- orthorhombic Cs<sub>5</sub>AgNi<sub>2</sub>Al<sub>2</sub>O<sub>10</sub> (Fmm2): r2SCAN+U (remark: the magnetic order is undecided) largest atomic magnetic moment 0.86 μB, μ_0M_s 0.05 T, energy by which FM order is favored over the best competing order -0.1 meV per magnetic atom
- I4/mmm Li<sub>2</sub>CN<sub>2</sub>(100) with an I-42d AgGaSe<sub>2</sub>(110) overlayer: r2SCAN+rVV10 interfacial work of separation 0.35 J m⁻², shortest interatomic distance across the interface 2.00 Å, interface dipole 1.09 eV
- tetragonal ZrTi<sub>2</sub>Si<sub>2</sub> (P4/mbm): GGA-PBEsol elastic modulus C<sub>33</sub> 207.5 GPa, elastic modulus C<sub>44</sub> 105.8 GPa, polycrystalline Poisson's ratio ν (Hill average) 0.222, polycrystalline longitudinal sound velocity 7.413 km/s, v<sub>t</sub> (polycrystal) 4.432 km/s, θ<sub>D</sub> from elastic constants 580.7 K
- tetragonal RuRh<sub>3</sub>Ga<sub>4</sub> (P4/mmm): r²SCAN absorption cross section per unit volume of a small sphere in water from 400 to 700 nm 14 μm²/μm³, absorption cross section per unit volume of a small sphere in water from 700 to 1350 nm 6.9 μm²/μm³
- Zr5MnSb3 (P63/mcm), W substituting for Zr (8-fold site), 1 in 20: r²SCAN energy of substitution 2.7 eV
- α-boron suboxide: Boltzmann equation in r2SCAN Wigner coherence term as a fraction of the total lattice thermal conductivity at room temperature (r2SCAN, Boltzmann transport) 0.24 %, max-to-min anisotropy ratio of the phonon thermal conductivity at room temperature from r²SCAN BTE calculations 1.34, 300 K lattice thermal conductivity (LTC) in the lowest-κ direction from r2SCAN Boltzmann transport calculations 200.44 W m⁻¹ K⁻¹, average frequency-normalised phonon linewidth at room temperature (Boltzmann transport, r2SCAN) 0.12 %, average κ<sub>L</sub> (r2SCAN, 300 K) 246.25 W m⁻¹ K⁻¹
- trigonal InGaSe (P3m1): r2SCAN+rVV10 net magnetization 0.0 μ_B/atom
- tetragonal Pt<sub>4</sub>Pd<sub>4</sub>Bi (I4/mmm), (100) surface plane, 12.7 Å slab: r2SCAN+SOC DOS within ~0.2 eV of E<sub>F</sub> 0.982 states/eV per atom
- tetragonal Y<sub>2</sub>Pt<sub>5</sub>Cu<sub>2</sub>Zn (P4/mbm): r²SCAN EFG V<sub>zz</sub> (Y) -3.39 ×10²¹ V/m², asymmetry parameter of the electric field gradient at Y 0.40, EFG V<sub>zz</sub> (Cu) -5.21 ×10²¹ V/m², asymmetry parameter of the electric field gradient at Cu 0.63, unsigned quadrupole coupling constant (QCC) of Cu 27.7 MHz, highest zero-field quadrupole resonance frequency of the Cu nuclei 14.7 MHz
- monoclinic BaCuN (C2/c): r²SCAN single-crystal elastic constant C11 84.5 GPa, single-crystal elastic constant C12 42.0 GPa, single-crystal elastic constant C13 40.6 GPa, single-crystal elastic constant C22 84.8 GPa, single-crystal elastic constant C23 49.2 GPa, single-crystal elastic constant C33 89.9 GPa
- trigonal BaPtAsO<sub>6</sub> (P312), (0001) surface plane, a half-occupied layer of Ba termination above 3 O: r²SCAN perpendicular relaxation of the outermost barium atoms away from the slab's central plane -0.44 Å
- hexagonal La<sub>3</sub>IrGa<sub>3</sub>Sn<sub>2</sub> (P-62m): r²SCAN imaginary part of the dielectric constant due to interband transitions at 0.5 eV 10, imaginary part of the dielectric constant due to interband transitions at 0.75 eV 17, imaginary part of the dielectric constant due to interband transitions at 1 eV 24, imaginary part of the dielectric constant due to interband transitions at 1.25 eV 28, imaginary part of the dielectric constant due to interband transitions at 1.5 eV 31, imaginary part of the dielectric constant due to interband transitions at 2 eV 22
- orthorhombic TlCaI<sub>3</sub> (Cmcm): r2SCAN+rVV10 EFG V<sub>zz</sub> (Tl) 5.20 ×10²¹ V/m², asymmetry parameter of the electric field gradient at Tl 0.00, EFG V<sub>zz</sub> (Ca) 0.30 ×10²¹ V/m², asymmetry parameter of the electric field gradient at Ca 0.17, unsigned quadrupole coupling constant (QCC) of Ca 0.297 MHz, highest zero-field quadrupole resonance frequency of the Ca nuclei 0.063 MHz
- monoclinic Sc<sub>2</sub>Zr<sub>4</sub>Ga<sub>3</sub>C<sub>3</sub> (C2/c): r²SCAN NN Zr–C separation 2.27 Å, NN Sc–C separation 2.34 Å, NN Zr–Ga separation 2.91 Å
- Pb2CdI6 (P-31m): PET-OMAD-S+D3(BJ) (machine-learned potential) wavenumber of the lowest-lying optical phonon at the Brillouin zone centre (negative if imaginary) 11.66 cm-1
- monoclinic Na<sub>2</sub>AuNpO<sub>6</sub> (C2/m): r²SCAN theoretical lowest direct energy gap with spin–orbit effects 0.69 eV
- TiNiPd2 (P4/mmm): r²SCAN average Bader volume of Ti 9.3 Å³, average Bader volume of Ni 12.5 Å³, average Bader volume of Pd 16.4 Å³
- rhombohedral ordered In<sub>0.75</sub>Ga<sub>0.25</sub>N (R-3m), (11-20) surface plane, 6.4 Å slab: vdW-DF2 theoretical band gap 0.0 eV
- amorphous Si63B19P10La8 oxide: r2SCAN+rVV10 (remark: a learned potential made the glass) density 2.535 g/cm3, Young's modulus 50.1 GPa, average cation coordination number 3.97, mean bond distance 1.670 Å, E<sub>form</sub> -2.88 eV per atom
- monoclinic Bi<sub>2</sub>CdSe<sub>4</sub> (C2/m): r2SCAN+rVV10 occupied Se 4p band center relative to the valence band maximum -2.17 eV
- tetragonal Ni<sub>18</sub>MnO<sub>20</sub> (I4/mmm): r2SCAN+U phonon mean free path at 50% cumulative lattice thermal conductivity at room temperature (BTE, r2SCAN+U) 175.0 nm, four-phonon contribution to the total scattering rate of heat-carrying phonons at room temperature (BTE, r2SCAN+U) 4.0 %
- Sn2TeSe6 (P-31m): DFT-LDA formation energy -0.2 eV per atom
- orthorhombic SrAgAs (Immm): r²SCAN θ<sub>D</sub> from elastic constants 255.3 K; vs measured: SrAgAs (P63/mmc): Debye temperature = 220 K (single crystal, calorimetric, low-temperature Cp/T fit with T^3 and T^5 terms)
- rhombohedral Tl<sub>3</sub>WO<sub>3</sub>F<sub>3</sub> (R3): r2SCAN + spin-orbit coupling SOC-corrected r2SCAN band gap 3.34 eV
- hexagonal Sc<sub>4</sub>InN<sub>3</sub> (P6<sub>3</sub>/mmc), neutral Sc self-interstitial (Sc<sub>i</sub>), 48-atom supercell, referenced to the pure elements: DFT-LDA (remark: doubtful: it includes the strain energy of another functional's geometry) formation enthalpy 1.7 eV
- orthorhombic BaZnSi (Pmmm): r²SCAN Ba 5d projected DOS at the Fermi level (states/eV per Ba atom) 0.54, Zn 3d projected DOS at the Fermi level (states/eV per Zn atom) 0.008, Si 3p projected DOS at the Fermi level (states/eV per Si atom) 0.32
- LiFeSi2O6 (C2/c): r2SCAN+U highest spin moment in any atom-centred sphere 3.99 μB
- Fm-3m MgO(100) with a R-3m Bi<sub>2</sub>Se<sub>3</sub>(0001) overlayer: r2SCAN+rVV10 interfacial work of separation 0.33 J m⁻², shortest interatomic distance across the interface 3.19 Å, interface dipole 0.31 eV
- CaCu2Sn (P63/mmc): r²SCAN G 31.1 GPa, Young's modulus 78.5 GPa, Poisson's ratio σ 0.26, density 5.76 g/cm3, bulk modulus −V(∂P/∂V) 48.4 GPa, A<sub>U</sub> 1.2
- tetragonal InGa<sub>2</sub>AsSb<sub>2</sub> (I-4m2): GGA-PBEsol (remark: without LO-TO splitting) highest optical phonon frequency at Γ 229 cm-1
- WS2 on PtTeS: r2SCAN+rVV10 with HSE06 band edges (remark: this method failed a lab check: barrier for holes) VBO (PtTeS − WS<sub>2</sub>) -0.601 eV
- Y2WO6 (P42/mnm), at 300 K: r²SCAN median free path of the heat carriers 22 nm, median group velocity of heat-carrying phonons 3.0 km/s, median τ of heat-carrying phonons 5.4 ps